DFT results

[PBE+D3(BJ)] antifluorite Rb2S, +1.6% biaxial strain in the (001) plane: E(ε) − E(0) = 1.936 meV per atom, mean in-plane stress σ∥ (positive = tensile) = 0.533 GPa
[DFT-r2SCAN] rhombohedral Mn3OC2N4 (space group R-3m): largest atom-resolved magnetic moment = 4.15 μ_B, saturation magnetisation μ_0M_s = 0.00 T, min(E_non-FM) − EFM = -120 meV per magnetic atom
[DFT-r2SCAN] C14 Ru2Y, no spin: incompressibility = 179 GPa
[PW91] Pt: electronic density of states near the Fermi level (within about 0.2 eV) = 1.881 states/eV per atom, mean Fermi speed = 4.057 10⁵ m/s, Drude plasma energy ħω_p averaged over directions = 8.496 eV, orientation-averaged ρλ product = 3.595 10⁻¹⁶ Ω m²; vs measured: plasma energy 5.15 eV (Drude fit by eye to infrared optical constants)
[DFT-r2SCAN] monoclinic ThTeO5 (space group C2/c): V/N = 14.8 Å³/atom
[DFT-PBE] tetragonal lanthanum platinum antimonide La2Pt2Sb (space group P4/mbm): net magnetization = 0.00 μB per atom
[DFT-PBEsol] orthorhombic Al4P3As (space group Amm2): εs = 10.8
[DFT-PBE] tetragonal yttrium manganese boride YMn2B2 (space group I4/mmm): theoretical density = 6.07 g/cc, E_hull (compound itself excluded from the hull) = 67 meV per atom, cohesive energy = 5.26 eV/atom, density of states at the Fermi level = 0.50 per eV per atom
[DFT-r2SCAN] YTeBr (space group Pmmn): high-frequency relative permittivity = 5.38
[DFT-PBEsol] cubic Pd4CdAl3 intermetallic (space group Im-3m): formation energy from the elements = -0.74 eV/atom
[DFT-r2SCAN] Cu2CdSiSe4 (space group I-4): electron effective mass = 0.13 m0
[r2SCAN, of the electrons alone] paraelectric SbSI (space group Pnma): optical anisotropy Δn = 0.953, refraction index = 3.009; vs measured: SbSI (phase not stated): refractive index 3.2 (middle principal value)
[r2SCAN+U] Sr2CrOsO6 (space group P4/nnc): largest atom-resolved magnetic moment = 2.26 μ_B, saturation magnetisation μ_0M_s = 0.00 T, min(E_non-FM) − EFM = -239 meV per magnetic atom; vs measured: Sr2CrOsO6 (R-3): ordered moment 2.03 μB (for Cr, give or take 0.3, at 2 K, by neutron diffraction, on a powder); Sr2CrOsO6 (R-3): saturation moment per atom 0.022 μB (polycrystal, 4.5 K, vibrating-sample magnetometry up to 35 T)
[PBE0@PBE] MgAl2S4 (space group Fd-3m): calculated minimum direct band gap = 4.219 eV; vs measured: MgAl2S4 (Pnma): band gap 4.14 eV (single crystal, 300 K, optical energy gap)
[DFT-PBEsol] alpha-Ti (space group P63/mmc), +0.75% uniaxial strain along [0001]: calculated electronic band gap = 0.00 eV; vs measured: unstrained Ti (P63/mmc): band gap 0 eV (a metal, no gap)
[an optimally tuned hybrid with spin-orbit coupling] orthorhombic LuTeI (space group Pmmn): calculated electronic band gap = 2.25 eV
[DFT-r2SCAN] RbCuH2 (space group Fd-3m): theoretical density = 4.29 g/cc, E_hull (compound itself excluded from the hull) = 58 meV per atom, cohesive energy = 2.46 eV/atom
[rev-vdW-DF2] trigonal hafnium vanadium nitride Hf2VN3 (space group P-3m1) (remark: doubtful): calculated electronic band gap = 0.00 eV
[r2SCAN+rVV10] tetragonal potassium beryllium phosphide KBe4P3 (space group P4/mmm): incompressibility = 58 GPa
[DFT-r2SCAN] MnRhZn (space group P4/mmm): formation energy from the elements = -0.40 eV/atom
[DFT-HSE06] monoclinic Ba2OTe (space group C2/c): calculated smallest direct band-gap energy Eg,dir = 2.95 eV, theoretical density = 4.99 g/cc; vs measured: Ba2OTe (P4/nmm): optical gap 2.93 eV (for light polarised perpendicular to c, at an unstated temperature, by optical absorption, on a thin flake of a single crystal)
[r2SCAN+rVV10] hexagonal tantalum niobium sulfide TaNbS4 (space group P-6m2): minimum plasma energy over polarizations = 1.20 eV, solar absorption efficiency of a flat surface = 70 %, localised surface plasmon Q factor (−ε1/ε2) for 633 nm light = 0.00, power reflection coefficient at 633 nm = 29 %
[DFT-r2SCAN] cubic PaNiTl intermetallic (space group F-43m): calculated smallest direct band-gap energy Eg,dir = 0.42 eV
[DFT-r2SCAN] hcp Cd, +1.6% uniaxial strain along [0001]: lowest optical phonon frequency at Γ (imaginary shown as negative) = 33.31 cm⁻¹, phonon-induced electrical resistivity parallel to the basal plane at 300 K = 16.02 uOhm cm, phonon-limited resistivity along the c axis at 300 K = 28.24 uOhm cm, electron-phonon coupling constant λ = 1.143, conduction-electron mean free path at 300 K = 7.057 nm; vs measured: unstrained Cd (P63/mmc): resistivity 6.8 μΩ cm (in the basal plane, 298 K), resistivity 7.79 μΩ cm (single crystal, along c, at normal temperature), electron–phonon coupling constant 0.42 (by McMillan's formula, from superconducting Tc)